DFT results

| Crystal | Symmetry | Case | Method | Volume [Å³ per atom] | experiment |
|---|---|---|---|---|---|
| VMo2S4 | No. 15 | - | r²SCAN | 17 | VMo2S4 (C2/m): volume = 16.03 Å³/atom (diffraction) |
| In3Ga3PSb5 | No. 25 | -2.4% biaxial strain in the (001) plane | GGA-PBEsol | 24 | - |